First-principles data

Formula & Symmetry & Case & Theory & Theoretical band gap [eV] & measured \\
\hline
MgZn2O3 & I4/mmm & -2.25% uniaxial strain along [001] & MS2 & 1.71 & MgZn2O3 (alloy, P63mc): band gap 3.99 eV (film, optical transmission) \\
La2MgSn2 & P4/mbm & - & r²SCAN & 0.00 & - \\
Be(BF4)2 & No. 122 & - & HSE06 & 10.68 & - \\
GaAlNAs & No. 156 & lattice fixed to that of GaAlNP & r²SCAN & 0.00 & - \\
Ge5Si & No. 156 & (11-20) biaxial strain, ε = +1.5% & optB88-vdW & 0.00 & - \\
Rb2PdI5 & No. 12 & - & HSE06 & 0.66 & - \\
Rh3Se8 & No. 148 & - & r²SCAN & 0.00 & - \\
LiLuO2 & No. 227 & - & HSE06 & 5.82 & - \\